With DFT-PBEsol, we obtain for TiWVC [P6_3mc, #186] a near-Fermi-level density of states (DOS, window half-width ≈ 0.2 eV) of 1.073 states/eV per atom.
With DFT-r2SCAN, we obtain for ordered Hf0.5Zr0.5NbN2 [P-6m2, #187] (using the HfTaNb2N4 cell parameters) a near-Fermi-level density of states (DOS, window half-width ≈ 0.2 eV) of 0.327 states/eV per atom.
With DFT-r2SCAN, we obtain for LaIn3 [Pm-3m, #221] (uniaxially strained by +4.5% along [110]) a near-Fermi-level density of states (DOS, window half-width ≈ 0.2 eV) of 0.491 states/eV per atom and a uniaxial stress (tension positive) of 2.905 GPa.
Calculations on ZrTi2HfN4 [P4mm] (on the lattice of ZrTi2NbN4) with DFT-PBE yield a near-Fermi-level density of states (DOS, window half-width ≈ 0.2 eV) of 0.386 states/eV per atom.
With DFT (LDA), we obtain for CaNi2P2 [I4/mmm] (on the lattice of CaNi2Si2) a near-Fermi-level density of states (DOS, window half-width ≈ 0.2 eV) of 0.456 states/eV per atom.
Calculations on W [Im-3m, #229] with DFT-PBE yield a near-Fermi-level density of states (DOS, window half-width ≈ 0.2 eV) of 0.446 states/eV per atom, a ⟨vF⟩ of 8.023 10⁵ m/s, a direction-averaged ωp of 7.678 eV and a ρ0λ averaged over transport directions of 8.276 10⁻¹⁶ Ω m². In the lab, it shows a plasma energy of 6.4 eV. In the lab, W (Im-3m) shows a product of resistivity and mean free path of 10.1 10⁻¹⁶ Ω m² (film, by Fuchs' model, Fuchs-Sondheimer fit of resistivity against thickness).
With DFT-PBE, we obtain for CuAl3 [P4/mmm, #123] a near-Fermi-level density of states (DOS, window half-width ≈ 0.2 eV) of 0.298 states/eV per atom and a ⟨vF⟩ of 11.11 10⁵ m/s.
Calculations on hcp Zn (under biaxial strain of +2.4% in the (0001) plane, other dimensions fixed) with PBEsol+D3(BJ) (remark: doubtful: the average over energy may be far from the value at the Fermi level itself, and can even change the other way) yield a near-Fermi-level density of states (DOS, window half-width ≈ 0.2 eV) of 0.219 states/eV per atom.
Calculations on Li2AgAl [F-43m, #216] (using the Li2AgIn cell parameters) with DFT-PBEsol yield a near-Fermi-level density of states (DOS, window half-width ≈ 0.2 eV) of 0.346 states/eV per atom and a ⟨vF⟩ of 9.620 10⁵ m/s.
With DFT-r2SCAN, we obtain for AuGaPAs [P3m1, #156] (using the InGaPAs cell parameters) a near-Fermi-level density of states (DOS, window half-width ≈ 0.2 eV) of 0.773 states/eV per atom and a ⟨vF⟩ of 4.062 10⁵ m/s.
Calculations on B2 TiAl [Pm-3m] with rev-vdW-DF2 yield a near-Fermi-level density of states (DOS, window half-width ≈ 0.2 eV) of 1.164 states/eV per atom and a ⟨vF⟩ of 2.680 10⁵ m/s.
With DFT-PBEsol, we obtain for cubic Laves phase HfW2 a near-Fermi-level density of states (DOS, window half-width ≈ 0.2 eV) of 0.436 states/eV per atom, a direction-averaged ωp of 4.736 eV and a ρ0λ averaged over transport directions of 14.63 10⁻¹⁶ Ω m².